First-principles data

GGA-PBEsol gives BiZn₃Ca₃P₂H₃ [R3] a frequency of the lowest Γ-point optical mode (negative values denote imaginary frequencies) of 73.46 cm-1, an average high-frequency dielectric constant of 11.50, a mean long-wavelength refractive index of 3.392 and a birefringence (ne − no) of -0.284.
r²SCAN gives the (001) surface of MgScPt [Pnma] (8.3 Å film) a surface energy of 1.30 J m⁻².
r2SCAN0 predicts that GeAs₄STe₆ [P3̄m1] (+1.5% (0001) biaxial strain) has a calculated band gap Eg of 1.04 eV.
r2SCAN+rVV10 predicts that Al₀.₆₃Zr₀.₂₇Hf₀.₁O₁.₆₈₅ glass (remark: a learned potential made the glass; this method failed its lab check; its conductivities tend to be low) has a thermal conductivity at 100 K from Allen-Feldman theory of 0.448 W/m-K, a thermal conductivity at 150 K from Allen-Feldman theory of 0.690 W/m-K, a thermal conductivity at 200 K from Allen-Feldman theory of 0.879 W/m-K, a thermal conductivity at 250 K from Allen-Feldman theory of 1.02 W/m-K, a thermal conductivity at 400 K from Allen-Feldman theory of 1.26 W/m-K and a thermal conductivity at 500 K from Allen-Feldman theory of 1.33 W/m-K.
SCAN+rVV10 predicts that CdAu₂SiSe₂Te₂ [C2] has an average electron effective mass of 0.21 m_e.
r²SCAN predicts that Zn₄PS₂Cl [I4/mmm] has a crystal density of 4.791 g/cm3, a mean distance to the closest neighbouring atom of 2.471 Å, an a-axis length of 5.024 Å, a lattice constant c of 10.77 Å and an average distance from Zn to its 6 nearest neighbors of 2.578 Å.
r2SCAN+rVV10 predicts that C₁₂H₁₁F₃N₆ [P1̄] has a mean Bader basin volume V_Bader of C of 8.9 Å3, a mean Bader basin volume V_Bader of H of 6.2 Å3, a mean Bader basin volume V_Bader of N of 17.0 Å3 and a mean Bader basin volume V_Bader of F of 15.0 Å3.
As measured, Tl2GeTe5 (P4/mbm) has a band gap of 0.17 eV (Seebeck curve shape). HSE predicts that Tl₂GeTe₅ [P4/mbm] has a calculated Eg^dir of 0.19 eV.
PET-OMat-S (machine-learned potential) predicts that KCoO2 [P4/nmm] (+2% biaxial strain in the (001) plane, other dimensions held) (remark: not the ground state; without LO-TO splitting) has a top zone-centre optical mode of 743 cm-1.
When Ag3SBr (cubic anti-perovskite, Pm-3m) is measured, the band gap is 0.97 eV (film, photothermal deflection spectroscopy). HSE predicts that Ag3SBr [Cmcm] has a calculated Eg^dir of 1.36 eV and a calculated Eg (with SOC) of 1.30 eV.
r2SCAN+rVV10 predicts that KZnF₃(100) (Pm3̄m) deposited on Hg₂GeSe₄(001) (I4̄) has a separation work of 0.489 J m⁻², a shortest interfacial contact distance of 2.44 Å and an interfacial dipole shift of 0.818 eV.
r²SCAN gives RuAl₃O₆ [R3̄c] a total magnetic moment per atom of 0.00 μB per atom.
r²SCAN predicts that Rh₄Si₃P [Pm] has a main component Vzz of the EFG tensor at P of -4.46 ×10²¹ V/m² and a ηQ(P) of 0.30.
r²SCAN gives CeRh2Si2 [I4/mmm] a volume-normalized absorption cross section of a small nanosphere in water (400–700 nm) of 19 μm²/μm³ and a volume-normalized absorption cross section of a small nanosphere in water (700–1350 nm) of 4.2 μm²/μm³.
r²SCAN gives CaYPt4 [F-43m] a shear elastic modulus of 67.9 GPa, an elastic modulus of 179 GPa, a Poisson's ratio ν of 0.32, a crystal density of 13.5 g/cm3, a bulk modulus (K) of 164 GPa and a universal anisotropy factor AU of 0.30.
HSE gives TiNiS₂ [Pnma] a calculated band gap Eg of 0.31 eV.